Simulation summary

crystal	symmetry	case	experimental value	functional	remark	result
BaTiO3	Amm2	-	highest zone-centre phonon = 532 cm⁻¹ (Raman scattering)	r2SCAN meta-GGA	has imaginary modes; without LO-TO splitting	highest-frequency Γ mode without LO–TO splitting 545 cm-1
triclinic InSb₂Te	P1̄, no. 2	-1.5% equibiaxial strain in (010)	-	GGA-PBEsol	-	calculated Eg 0.0 eV
tetragonal Y₃MgNi₂	P4/mmm, no. 123	-	-	r2SCAN meta-GGA	-	Y 4d electron count per atom (filled states) 2.3; Y 4d-band center vs. EF (occupied states) -1.87 eV; Ni 3d electron count per atom (filled states) 8.9; Ni 3d-band center vs. EF (occupied states) -1.82 eV
hexagonal LaRhBi	P6̄2m, no. 189	-	-	r2SCAN meta-GGA	-	ε″ (interband, 0.5 eV) 52; ε″ (interband, 0.75 eV) 21; ε″ (interband, 1 eV) 12; ε″ (interband, 1.25 eV) 22; ε″ (interband, 1.5 eV) 22; ε″ (interband, 2 eV) 20
hexagonal Zr₃Al₃C₅ (0001) deposited on tetragonal AlInAs₂ (112) [zincblende (110)]	-	-	-	r2SCAN+rVV10 with HSE06 band edges	this method failed a lab check: a barrier's change between two metals on one substrate	n-type SBH 0.99 eV; p-type SBH 0.41 eV
NaNbO3	Fd-3m	-	NaNbO3 (Pbcm): volume = 11.89 Å³/atom (diffraction)	r2SCAN meta-GGA	-	cell volume per atom 14 Å³/atom
tetragonal Ta₂CrB₂	P4/mbm, no. 127	-	-	r2SCAN meta-GGA	-	ε′(633 nm) 4.0; Im(ε) at 633 nm 23
rhombohedral K₄CeBi₃S₈	R3̄m, no. 166	-	-	r2SCAN+rVV10 shifted to the HSE06 gap	-	no(589 nm) 2.50; RI at 589 nm (along c) 2.29
La3IrPt2Sn3	P-62m	-	-	r2SCAN meta-GGA	-	ε″ (interband, 0.5 eV) 17; ε″ (interband, 0.75 eV) 10; ε″ (interband, 1 eV) 11; ε″ (interband, 1.25 eV) 18; ε″ (interband, 1.5 eV) 27; ε″ (interband, 2 eV) 20
tetragonal Zr₂NiOsBi₂	I4̄2d, no. 122	-	-	r2SCAN meta-GGA	-	energy above the hull (EAH) 31 meV/atom; cohesion energy 5.21 eV per atom; theoretical density 11 g cm⁻³; formation energy E_f calculated with spin–orbit coupling (SOC) -0.371 eV per atom
cubic HfO2	Fm-3m	O 1s core level	-	HSE06 hybrid DFT	-	BE relative to the VBM 526.94 eV
tetragonal NbAg₂Au	I4/mmm, no. 139	-	-	HSE06 hybrid DFT	-	min. optical phonon freq. at Γ (imag. as negative) 107.5 cm-1